First-principles data

Crystal, Space group, Case, Functional, Remark, Result, observed
Mg₂AgAlSe₄, I-42m, (001) plane strained biaxially by +2.4%, DFT-r2SCAN, -, calculated smallest direct gap 2.369 eV, -
ordered Mg₀.₄Zn₀.₆O, Cm, -, DFT (LDA), -, hole mass (harmonic mean over directions) 0.679 m_e, -
HfSe₂(0001) covered by Pd₂Si(0001), -, -, r²SCAN+rVV10, -, shortest distance across 2.58 Å; interface dipole -0.51 eV, -
TiZn₆, R-3m, -, DFT-r2SCAN, -, reflectance (450 nm) 53 %; reflectance (550 nm) 41 %; reflectance (633 nm) 47 %; reflectance (650 nm) 48 %, -
ScGaAl₂N₄, Pm, -, PET-OMat-S (machine-learned potential), -, bulk modulus 167 GPa, -
Sc₂Mg₂CuAgAu₂, P-4m2, -, DFT-r2SCAN, -, interband ε2 (3 eV) 7.4; interband ε2 (5 eV) 8.2, -
P21/m Ta2Se3(10-1) on F-43m CdSe(110), -, -, r²SCAN+rVV10 with HSE06 band edges, this method failed a lab check: a barrier's change between two metals on one substrate, electron barrier 0.00 eV; hole barrier 1.39 eV, -
ThCr2Si2-type BaCo₂As₂, -, -, DFT-r2SCAN, -, resistivity times mean free path along worst axis 28.7 ×10⁻¹⁶ Ω m², -
4H-SiC, -, C–B complex (Cᵢ–B(C)), DFT-HSE06, shallow levels aren't counted, lowest stable charge -1 e, -
Y₃ZrAl₈, P3m1, -, DFT-r2SCAN, -, interband ε2 (3 eV) 20; interband ε2 (5 eV) 8.9, -
CrPTe₃, C2/m, -, rev-vdW-DF2, -, net magnetic moment 0.55 μB/atom, -
Pb₆Bi₄SnTe₁₁Se₂, P-1, "temperature: 600, bands: hse06", "Boltzmann transport with scattering in proportion to the density of states (r²SCAN's bands fitted to HSE06's, with spin-orbit coupling)", -, "Seebeck coefficient without doping at 600 K, with scattering in proportion to the density of states -315 μV/K", -
Ca₃Y₃Ir₄Ge₂Si₄, Amm2, -, DFT-r2SCAN, -, net magnetic moment 0.00 μB/atom, -
Imma NiFe2O4(100) [spinel (110)] on P-4m2 AlInAs2(112) [zincblende (110)], -, -, r²SCAN+rVV10, -, work of separation 1.61 J/m²; shortest distance across 1.78 Å; interface dipole 0.21 eV, -
FrCrF₄, P-62m, -, r²SCAN+U, -, net magnetic moment 0.00 μB/atom, -
Y2Zn2Ge3, Cmcm, -, DFT-r2SCAN, -, interband ε2 (0.5 eV) 47; interband ε2 (0.75 eV) 40; interband ε2 (1 eV) 46; interband ε2 (1.25 eV) 38; interband ε2 (1.5 eV) 30; interband ε2 (2 eV) 19, -
Li₃Sc₂VO₆, P-1, -, DFT-HSE06, -, calculated band gap 2.92 eV, -
SrZnOTe, P6₃mc, (10-10) plane strained biaxially by -0.75%, DFT-PBEsol, without LO-TO splitting, highest zone-center phonon frequency 574 cm-1, -
NpFe₄Al₈, I4/mmm, -, DFT-r2SCAN, -, "sizes of spin moments (with spin-orbit coupling, Np) 3.23 μB; sizes of spin moments (with spin-orbit coupling, Fe) 2.11 μB; net spin moment (with spin-orbit coupling) 3.45 μB per formula unit", -
SbB₄N₅, I-4, -, MS-PBEl, -, volume 7.8 Å³/atom, -
Mg2Al2Se5, P-3m1, "N on Se's site, site 2d at 1/3 2/3 0.4, in the growth that favours it most", r²SCAN+rVV10 with HSE06 band edges, further charges may be stable, formation energy with Fermi level at valence band top (charge -1) 2.42 eV, -
infinite-layer SrCuO₂, P4/mmm, -, DFT (LDA), -, formation energy -2.04 eV/atom, -
β-ErH₂, Fm-3m, (110) plane strained biaxially by +1%, LDA+U, -, volume 11.2 Å³/atom, unstrained ErH2 (Fm-3m): volume 11.20 Å³/atom (diffraction)
SrCa₂PuTe₄, P2/m, -, r²SCAN+rVV10, -, magnetisation 0.26 T; spin polarisation at Fermi level 70 %, -
cubic perovskite BaZrO₃, -, "Zr on the Ba site (Zr(Ba)), at the chemical potential limit most favorable to the defect", r²SCAN with HSE06 band edges, further charges may be stable, formation energy with Fermi level at valence band top (charge +2) -5.38 eV, -
HfZr₂Ru₃, P4/mmm, [001] axis strained uniaxially by -3%, DFT (LDA), -, density of states within about 0.2 eV of the Fermi level 0.324 states/eV per atom, -
Li₆TeO₆, R-3, holes, HSE06+SOC, -, Seebeck coefficient at 300 K (doping 1e+18 per cm³) 822 μV/K; Seebeck coefficient at 300 K (doping 1e+19 per cm³) 623 μV/K; Seebeck coefficient at 300 K (doping 1e+20 per cm³) 425 μV/K; Seebeck coefficient at 300 K (doping 1e+21 per cm³) 225 μV/K, -
C₁₇H₁₅BF₂N₂O₂, P-1, -, r²SCAN+rVV10, -, electron density of states mass 14 m_e; effective density of conduction states at 300 K 1.3e+21 per cm³; distance to the next conduction band 0.00 eV; hole mass 28 m_e; hole density of states mass 13 m_e; effective density of valence states at 300 K 1.2e+21 per cm³, -
Bi₂O₂S, Pnnm, -, r²SCAN shifted to the HSE06 gap, -, refractive index at long wavelengths 2.95; electronic permittivity 8.70; refractive index at 589 nm 3.28; birefringence at long wavelengths 0.227; birefringence at 589 nm 0.325; onset of direct absorption at 1 per μm 2.62 eV, -
TiCuAl₂, R3m, -, DFT-PBEsol, -, "resistivity times mean free path, ρλ (in the basal plane) 13.25 10⁻¹⁶ Ω m²; resistivity times mean free path, ρλ (along c) 71.46 10⁻¹⁶ Ω m²; Poisson's ratio (Hill average) 0.297; longitudinal speed of sound in a polycrystal 6.354 km/s; transverse speed of sound in a polycrystal 3.412 km/s; elastic Debye temperature 463.1 K", -
GeNbTe₄, Cmc2₁, -, r²SCAN+rVV10, -, mean Bader charge (Ge) 0.23 e; mean Bader charge (Nb) 1.28 e; mean Bader charge (Te) -0.38 e, -
NiCl2·6H2O, C2/m, -, DFT-HSE06, -, calculated band gap 5.41 eV, -